DFT results

According to DFT-r2SCAN, 2H-Si0.5Ge0.5 ((0001) plane strained biaxially by +3.6%) has a lattice constant a of 4.044 Å, a lattice constant c of 6.402 Å, a density of 3.690 g/cm³, a mean distance to the nearest neighbour of 2.425 Å, a shortest distance from Ge to its first shell of neighbours of 2.425 Å and a longest distance from Ge to its first shell of neighbours of 2.460 Å. At the DFT-PBEsol level, wurtzite boron nitride (at 10 GPa) shows a lattice constant a of 2.521 Å, a lattice constant c of 4.171 Å, a density of 3.589 g/cm³, a mean distance to the nearest neighbour of 1.547 Å, a shortest distance from B to its first shell of neighbours of 1.547 Å and a longest distance from B to its first shell of neighbours of 1.561 Å. Measurements on BN (wurtzite, P63mc) at ambient pressure find a = 2.549 Å (ceramic, X-ray diffraction) and a density of 3.48 g/cm³ (300 K). At the DFT-PBEsol level, B4 zinc oxide ((0001) plane strained biaxially by +3.6%) shows a lattice constant a of 3.348 Å, a lattice constant c of 5.004 Å, a density of 5.564 g/cm³, a mean distance to the nearest neighbour of 1.997 Å, a shortest distance from O to its first shell of neighbours of 1.997 Å and a longest distance from O to its first shell of neighbours of 2.000 Å. In the lab, unstrained ZnO (wurtzite, P63mc) shows a = 3.25, c = 5.206 Å (powder, biosynthesised at pH 12, crystallite size about 15 nm, X-ray diffraction). In the lab, unstrained ZnO (zincite, P63mc) shows a density of 5.7 g/cm³. At the DFT-PBEsol level, NaN3 in R-3m (at 3 GPa) shows a lattice constant a of 3.461 Å, a lattice constant c of 15.23 Å, a density of 2.050 g/cm³, a mean distance to the nearest neighbour of 1.489 Å, a shortest distance from N to its first shell of neighbours of 1.180 Å and a longest distance from N to its first shell of neighbours of 1.180 Å. As measured, NaN3 (R-3m) at ambient pressure has a = 3.646, c = 15.223 Å (diffraction) and a density of 1.8 g/cm³. At the DFT-PBEsol level, rhombohedral K4ZnP2 in R-3m, #166 shows a lattice constant a of 5.580 Å, a lattice constant c of 25.93 Å, a density of 2.021 g/cm³, a mean distance to the nearest neighbour of 2.811 Å and a mean distance from P to its nearest neighbour of 2.197 Å. Experiment gives K4ZnP2 (R-3m) a = 5.664, c = 26.101 Å (diffraction). According to DFT-PBE, trigonal ordered Mg0.25Zn0.75O in P3m1, #156 ((0001) plane strained biaxially by -1.5%) has a lattice constant a of 3.243 Å, a lattice constant c of 21.34 Å, a density of 4.861 g/cm³, a mean distance to the nearest neighbour of 1.987 Å, a shortest distance from O to its first shell of neighbours of 1.970 Å and a longest distance from O to its first shell of neighbours of 2.006 Å. At the DFT-PBEsol level, cubic AuGa2 in Fm-3m, #225 shows a lattice constant a of 6.086 Å, a density of 9.914 g/cm³, a mean distance to the nearest neighbour of 2.635 Å, a shortest distance from Ga to its first shell of neighbours of 2.635 Å and a longest distance from Ga to its first shell of neighbours of 2.635 Å. Experiment gives it a = 6.063 Å (fluorite). At the rev-vdW-DF2 level, trigonal HfSnS2Se2 in P3m1, #156 shows a lattice constant a of 3.714 Å, a lattice constant c of 12.12 Å, a density of 5.953 g/cm³, a mean distance to the nearest neighbour of 2.635 Å, a shortest distance from Se to its first shell of neighbours of 2.667 Å and a longest distance from Se to its first shell of neighbours of 2.671 Å.